Simulation summary

r²SCAN+rVV10 shifted to the HSE06 gap predicts that Na3NdEr2Te6 in C2/m (remark: 4f levels left out) has a calculated energy difference ΔE (absorption onset minus band gap) of 1.05 eV, a photon energy hν at the 10 per micron onset of direct absorption of 2.91 eV, a linear absorption coefficient (direct transitions, 589 nm) of 0.00 per μm and a η_max of an ideal 0.5 μm thick solar cell (direct transitions only) of 4.6 %.
RPBE gives Tl2Te3 in Cc, no. 9 (remark: it relaxed far from the starting structure) a formation energy from the elements of -0.20 eV atom⁻¹. When Tl2Te3 (C2/c) is measured, the formation enthalpy is -90.2 kJ/mol (at 298 K, by electromotive force measurements).
HSE gives Y2NiF8 in C2/m, no. 12 a calculated largest gap near E_F of 6.249 eV, a calculated energy separation between the highest filled and lowest empty states of 6.249 eV and a maximum local spin moment of 1.793 Bohr magnetons.
r²SCAN predicts that ScMgZrPd in P4mm has a mean atoms-in-molecules (AIM) charge on Sc of 1.33 e, a mean atoms-in-molecules (AIM) charge on Mg of 1.30 e, a mean atoms-in-molecules (AIM) charge on Zr of -0.65 e and a mean atoms-in-molecules (AIM) charge on Pd of -1.97 e.
r²SCAN+rVV10 gives amorphous Si12Ge8Te80 (remark: a learned potential made the glass; this method failed its lab check; its conductivities tend to be low) a k_AF (T = 100 K) of 0.113 W/(m K), a k_AF (T = 150 K) of 0.116 W/(m K), a k_AF (T = 200 K) of 0.117 W/(m K), a k_AF (T = 250 K) of 0.118 W/(m K), a k_AF (T = 400 K) of 0.118 W/(m K) and a k_AF (T = 500 K) of 0.119 W/(m K).
r²SCAN gives Co2AlSi2 in P-3m1 a density of states within about 0.4 eV of the Fermi energy of 0.318 states/eV per atom.
r²SCAN+rVV10 gives η′-Cu6Sn5 (110)/cubic SrS (100) (remark: this method failed a lab check: work of separation) a W_sep of 0.745 J/m2.
r²SCAN predicts that LaYIr2Ga4 in Amm2, no. 38 has an absorption cross section per unit volume of a small sphere in water from 400 to 700 nm of 16 μm²/μm³ and an absorption cross section per unit volume of a small sphere in water from 700 to 1350 nm of 5.6 μm²/μm³.
r²SCAN with HSE06 band edges gives V_S in Er3CuSnS7 in P63, no. 173 (6c site (0.08, 0.56, 0.25), most favorable growth conditions for this defect) (remark: further charges may be stable) a defect formation energy E^f for a mid-gap Fermi level of 1.19 eV.
r²SCAN predicts that Ti5Zn2Ga in I4/mmm has a d ln M/d ln V of 1.68 and a bulk modulus B of 115 GPa.
r²SCAN gives SrNi4Al8 in I4/mmm a L* value of 75, a CIE a* of 0.00, a CIELAB yellow-blue coordinate b* of -7 and a chroma in the CIE L*a*b* colour space of 7.
r²SCAN+rVV10 gives cubic TiN (100)/orthorhombic SiS2 (110) a closest atomic contact across the interface of 2.69 angstrom and an interface dipole potential step ΔV of -0.451 eV.
r²SCAN gives BaRhZn3 in Pm-3m a V_zz(Ba) of 0.00 ×10²¹ V/m², a V_zz(Rh) of 0.00 ×10²¹ V/m², a V_zz(Zn) of -12.4 ×10²¹ V/m², an asymmetry parameter of the electric field gradient at Zn of 0.00, an unsigned quadrupole coupling constant (QCC) of Zn of 36.6 MHz and a highest NQR transition frequency for Zn of 11.0 MHz.
r²SCAN predicts that SnSi2O6 in C2/c has a static dielectric constant ε_0 of 6.7.
HSE predicts that MgNiO3 in R-3, no. 148 has a calculated energy gap of 3.12 eV.
r²SCAN+U gives MgCrV(PO4)2(OH)2 in P-1, no. 2 an E(VB) − E(VB−1) in the spin channel of the valence-band maximum of 0.17 eV.
r²SCAN+U predicts that KInPuCl5 in P-1 has an unsigned quadrupole coupling constant (QCC) of In of 55.8 MHz and a highest NQR transition frequency for In of 8.59 MHz.
r²SCAN predicts that BiAlRuO6 in P42nm, no. 102 (temp. 600 K) has a median mean free path of heat-carrying phonons of 33 nm, a median group velocity v_g of the heat carriers of 3.2 km/s and a median lifetime of heat-carrying phonons of 8.0 ps.
r²SCAN gives Ir2Zn2B in P4/mbm, no. 127 a bulk modulus of 217 GPa.
r²SCAN+rVV10 gives cubic MgSe (100)/tetragonal AgAlSe2 (101) a W_sep of 0.33 J/m2, a closest atomic contact across the interface of 2.46 angstrom and an interface dipole potential step ΔV of -0.80 eV.
HSE predicts that GaAlInBP4 in Pm, no. 6 has a density ρ of 3.785 g cm⁻³, an average distance from each atom to its closest neighbor of 2.200 angstrom, a lattice parameter a of 5.357 angstrom, a lattice constant b of 3.726 angstrom, a cell length c of 7.610 angstrom and a conventional unit-cell parameter β of 90.13 degrees.
GGA-PBEsol predicts that chalcopyrite AgGaS2 ((110) biaxial strain, ε_∥ = +3%, ε_⊥ = 0) has a lowest Γ-point phonon frequency excluding acoustic modes (imaginary reported as negative) of 40.07 cm⁻¹.
r²SCAN predicts that rock-salt ScBi in Fm-3m has a r2SCAN square-wire resistivity ρ (w = 8 nm, T = 300 K) of 68.7 μΩ cm.
r²SCAN gives YMo2Fe2 in I4/mmm a volume of 16.9 Å^3/atom.
r²SCAN predicts that ZrRuB4 in Cmmm has an unscreened intraband plasma energy of 4.28 eV, a minimum unscreened plasma energy over polarizations of 3.76 eV, an energy of the lowest plasmon mode of 22.86 eV, a total solar absorptance of an opaque surface of 45 %, a light transmittance τ_v of a 10 nm layer of 23 % and a spectral width of the indefinite-permittivity range of 0.00 eV.
r²SCAN+U predicts that Y2VO5 in C2/c, no. 15 has a bulk modulus of 96 GPa.
r²SCAN+U gives KUNb6Cl18 in R3, no. 146 a U local moment of 2.70 Bohr magnetons.
r²SCAN predicts that Y6BiS4 in Cmcm, no. 63 has an interstitial electron count per f.u. of 0.22.
GGA-PBEsol predicts that MoPt2Al4 in R-3m (on the lattice of CrPt2Al4) has a density of states within about 0.4 eV of the Fermi energy of 0.645 states/eV per atom, an arithmetic mean of the Voigt and Reuss shear moduli of 78.58 GPa, a VRH Young's modulus of 206.8 GPa, an elastic modulus C11 of 303.4 GPa, an elastic modulus C12 of 134.0 GPa and an elastic modulus C13 of 128.8 GPa.
r²SCAN+rVV10 gives FeTiTe3 in P21/m an E_hull of 31 meV atom⁻¹, an E_coh per atom of 3.98 eV atom⁻¹, a density ρ of 5.96 g cm⁻³ and a formation energy with SOC of -0.502 eV atom⁻¹.
HSE gives BiMnFeAmO6 in P21, no. 4 a calculated energy gap of 1.20 eV.
PET-OMAD-S (machine-learned potential) gives WPd3 in I4/mmm, no. 139 (under uniaxial strain of +2% in the [110] direction) a volume of 14.6 Å^3/atom.